DFT results

compound & symmetry & case & theory & remark & result & experiment \\
\hline
Zn$_6$PtRhBa$_2$ & #225 & - & r²SCAN & - & energy above the convex hull 11 meV atom⁻¹; cohesive energy 2.86 eV/atom; density of states at the Fermi level 0.22 per eV per atom; γ$_{bare}$ 5.3 mJ/(mol K²); ρ$_{calc}$ 6.92 g cm⁻³; ΔE$_f$ with SOC -0.451 eV/atom & - \\
PtRhW & #44 & - & r²SCAN & - & energy above the convex hull 0.0 meV atom⁻¹; cohesive energy 6.67 eV/atom; density of states at the Fermi level 0.53 per eV per atom; γ$_{bare}$ 3.75 mJ/(mol K²); ρ$_{calc}$ 18.1 g cm⁻³; ΔE$_f$ with SOC -0.293 eV/atom & - \\
GaZn$_2$IrSr & #123 & - & r²SCAN & - & energy above the convex hull 19 meV atom⁻¹; cohesive energy 3.39 eV/atom; density of states at the Fermi level 0.36 per eV per atom; γ$_{bare}$ 4.25 mJ/(mol K²); ρ$_{calc}$ 7.19 g cm⁻³; ΔE$_f$ with SOC -0.449 eV/atom & - \\
CoFeLa & #74 & same cell size and shape as ScFeCo & PBEsol+DMFT & - & γ$_{el}$ 36.54 mJ/(mol K²) & - \\
BiPdBa & #187 & - & r2SCAN+rVV10 & - & energy above the convex hull 0.0 meV atom⁻¹; cohesive energy 3.92 eV/atom; density of states at the Fermi level 0.69 per eV per atom; γ$_{bare}$ 4.86 mJ/(mol K²); ρ$_{calc}$ 8.06 g cm⁻³; ΔE$_f$ with SOC -0.835 eV/atom & - \\
Pd$_8$V$_2$Sb & #12 & - & r²SCAN & - & energy above the convex hull 41 meV atom⁻¹; cohesive energy 4.36 eV/atom; density of states at the Fermi level 0.64 per eV per atom; γ$_{bare}$ 16.7 mJ/(mol K²); ρ$_{calc}$ 10.64 g cm⁻³; ΔE$_f$ with SOC -0.298 eV/atom & - \\
Co$_8$Mo & #139 & - & PBEsol+DMFT & - & γ$_{el}$ 71.667 mJ/(mol K²) & - \\
CrGaF$_6$ & #148 & - & r2SCAN+U & - & C$_v$(50 K) 19.2 J/(mol K); C$_v$(100 K) 65.6 J/(mol K); C$_v$(200 K) 128.8 J/(mol K); C$_v$(298 K) 159.2 J/(mol K); C$_v$(600 K) 187.2 J/(mol K); C$_v$(1000 K) 195.2 J/(mol K) & - \\
Ca2IrSi2 & C2/m & - & r²SCAN & - & energy above the convex hull 25 meV atom⁻¹; cohesive energy 4.90 eV/atom; density of states at the Fermi level 0.35 per eV per atom; γ$_{bare}$ 4.10 mJ/(mol K²); ρ$_{calc}$ 5.33 g cm⁻³; ΔE$_f$ with SOC -0.765 eV/atom & - \\
PdK$_2$S & #63 & - & r2SCAN, harmonic & - & edge wavenumber ratio ν$_{high}$/ν$_{low}$ for the first gap in the r2SCAN lattice vibration spectrum (1 in the absence of a gap) 1.06; zero-point energy E$_{ZP}$ from r2SCAN phonons 24.7 meV atom⁻¹; entropy of lattice vibrations at 298 K at the r2SCAN level 158.4 J/(mol K) & - \\
hcp Ru & #194 & - & r²SCAN & - & average linear CTE at 300 K 6.033 10⁻⁶/K; macroscopic Grüneisen parameter at 300 K 2.128; constant-pressure heat capacity (Cp) at 300 K 23.88 J/(mol K); absolute entropy at 298.15 K 28.01 J/(mol K) & linear thermal expansion coefficient = 6.7 10⁻⁶/K (polycrystal, 273 to 373 K), heat capacity = 23.3 J/(mol K) (hcp, 293 K), standard entropy = 28.53 J/(mol K) (hcp, 298 K) \\
Zr$_3$MgO & #63 & - & r2SCAN, quasi-harmonic to first order, at constant pressure, with the electrons' part, if any & - & heat capacity at constant pressure at 300 K (r2SCAN) 115.0 J/(mol K) & - \\
TiHg & - & (101) film, about 14 Å thick, with Cd for the outermost Hg & PBEsol+DMFT & - & γ$_{el}$ 14.264 mJ/(mol K²) & - \\
Au$_4$Sr$_3$Si$_2$ & #12 & - & r²SCAN & - & energy above the convex hull 17 meV atom⁻¹; cohesive energy 3.89 eV/atom; density of states at the Fermi level 0.42 per eV per atom; γ$_{bare}$ 8.91 mJ/(mol K²); ρ$_{calc}$ 8.17 g cm⁻³; ΔE$_f$ with SOC -0.747 eV/atom & - \\
MoWBa$_2$O$_8$ & #82 & - & r²SCAN & - & vibrational entropy at 50 K 37 J/(mol K); vibrational entropy at 100 K 107 J/(mol K); vibrational entropy at 200 K 222 J/(mol K); vibrational entropy at 298 K 308 J/(mol K); vibrational entropy at 600 K 486 J/(mol K); vibrational entropy at 1000 K 631 J/(mol K) & - \\
AlZn$_2$Ag$_8$ & #12 & - & r²SCAN & - & energy above the convex hull 24 meV atom⁻¹; cohesive energy 2.71 eV/atom; density of states at the Fermi level 0.25 per eV per atom; γ$_{bare}$ 6.5 mJ/(mol K²); ρ$_{calc}$ 9.37 g cm⁻³ & - \\
rock-salt SnSe & - & - & PET-OMAD-S (machine-learned potential) & - & average linear CTE at 300 K 22.45 10⁻⁶/K; macroscopic Grüneisen parameter at 300 K 2.367; constant-pressure heat capacity (Cp) at 300 K 51.40 J/(mol K); absolute entropy at 298.15 K 96.44 J/(mol K) & SnSe (Pnma): standard entropy = 89.5 J/(mol K) (298.15 K); SnSe (α, Pnma): heat capacity = 51.9 J/(mol K) (298.15 K, assessed from calorimetry) \\
In$_2$AuTi & #123 & - & PBEsol+DMFT & - & γ$_{el}$ 6.404 mJ/(mol K²) & - \\
Cu$_3$S$_2$ & #113 & - & r²SCAN & - & energy above the convex hull 0.0 meV atom⁻¹; cohesive energy 3.79 eV/atom; density of states at the Fermi level 0.66 per eV per atom; γ$_{bare}$ 7.75 mJ/(mol K²); ρ$_{calc}$ 5.53 g cm⁻³ & - \\
perovskite MnErO$_3$ & - & - & r2SCAN+U & - & C$_v$(50 K) 15.0 J/(mol K); C$_v$(100 K) 39.0 J/(mol K); C$_v$(200 K) 77.5 J/(mol K); C$_v$(298 K) 97.5 J/(mol K); C$_v$(600 K) 116.5 J/(mol K); C$_v$(1000 K) 121.5 J/(mol K) & MnErO3 (P63cm): heat capacity = 104.8 J/(mol K) (298 K) \\
NpCe$_3$Ca$_2$N$_6$ & #12 & - & r²SCAN & - & energy above the convex hull 15 meV atom⁻¹; cohesive energy 5.67 eV/atom; density of states at the Fermi level 0.53 per eV per atom; γ$_{bare}$ 15.1 mJ/(mol K²); ρ$_{calc}$ 7.18 g cm⁻³; ΔE$_f$ with SOC -1.574 eV/atom & - \\
In$_5$Pd$_3$Sc$_2$ & #36 & - & r²SCAN & - & energy above the convex hull 60 meV atom⁻¹; cohesive energy 3.84 eV/atom; density of states at the Fermi level 0.49 per eV per atom; γ$_{bare}$ 11.5 mJ/(mol K²); ρ$_{calc}$ 8.01 g cm⁻³ & - \\
NbP$_2$S$_6$ & #1 & - & r2SCAN+rVV10 & - & vibrational entropy at 50 K 21.6 J/(mol K); vibrational entropy at 100 K 70.2 J/(mol K); vibrational entropy at 200 K 162.0 J/(mol K); vibrational entropy at 298 K 232.2 J/(mol K); vibrational entropy at 600 K 375.3 J/(mol K); vibrational entropy at 1000 K 486.0 J/(mol K) & - \\
VCaO$_2$H & #123 & - & PBEsol+DMFT & not the ground state & γ$_{el}$ 23.715 mJ/(mol K²) & - \\
Sn$_2$Cu & #62 & - & r²SCAN & - & energy above the convex hull 118 meV atom⁻¹; cohesive energy 3.35 eV/atom; density of states at the Fermi level 0.37 per eV per atom; γ$_{bare}$ 2.61 mJ/(mol K²); ρ$_{calc}$ 7.80 g cm⁻³; ΔE$_f$ with SOC 0.123 eV/atom & - \\
MnCa$_2$Ge$_2$ & #12 & - & r²SCAN & - & energy above the convex hull 50 meV atom⁻¹; cohesive energy 3.66 eV/atom; density of states at the Fermi level 0.24 per eV per atom; γ$_{bare}$ 2.85 mJ/(mol K²); ρ$_{calc}$ 4.14 g cm⁻³ & - \\
tetragonal DyCo2Si2 & I4/mmm, no. 139 & - & r²SCAN & - & C$_v$(50 K) 18.5 J/(mol K); C$_v$(100 K) 52.0 J/(mol K); C$_v$(200 K) 92.5 J/(mol K); C$_v$(298 K) 108.0 J/(mol K); C$_v$(600 K) 120.0 J/(mol K); C$_v$(1000 K) 123.0 J/(mol K) & - \\
GaSc$_3$N & #221 & - & r²SCAN & - & energy above the convex hull 0.0 meV atom⁻¹; cohesive energy 5.23 eV/atom; density of states at the Fermi level 0.44 per eV per atom; γ$_{bare}$ 5.15 mJ/(mol K²); ρ$_{calc}$ 4.35 g cm⁻³ & - \\
TaWMo4 & Cmmm & - & PBEsol+DMFT & - & γ$_{el}$ 7.410 mJ/(mol K²) & - \\
RhZnY$_2$O$_6$ & #14 & - & r²SCAN & - & vibrational entropy at 50 K 11 J/(mol K); vibrational entropy at 100 K 48 J/(mol K); vibrational entropy at 200 K 131 J/(mol K); vibrational entropy at 298 K 203 J/(mol K); vibrational entropy at 600 K 357 J/(mol K); vibrational entropy at 1000 K 480 J/(mol K) & - \\
LuNi4P2 & P42/mnm & - & r2SCAN, harmonic & - & edge wavenumber ratio ν$_{high}$/ν$_{low}$ for the first gap in the r2SCAN lattice vibration spectrum (1 in the absence of a gap) 1.13; zero-point energy E$_{ZP}$ from r2SCAN phonons 40.6 meV atom⁻¹; entropy of lattice vibrations at 298 K at the r2SCAN level 192.5 J/(mol K) & - \\
Pu2C3-type Lu2C3 & I-43d & - & r²SCAN & - & energy above the convex hull 112 meV atom⁻¹; cohesive energy 6.67 eV/atom; density of states at the Fermi level 0.23 per eV per atom; γ$_{bare}$ 2.70 mJ/(mol K²); ρ$_{calc}$ 10.13 g cm⁻³ & density = 9.88 g/cm³ (Pu2C3 type, X-ray density; prepared at 70 kbar, 1300 C, X-ray diffraction) \\